The element Ga has a first ionization energy of 6.00 eV. Tables give the first ionization energy of Mo as 7.09 eV. The element In has a first ionization energy of 5.79 eV. What is the first ionization energy of Ta? It is 7.55 eV. Xe's first ionization energy is 12.13 eV. F has a first ionization energy of 17.42 eV.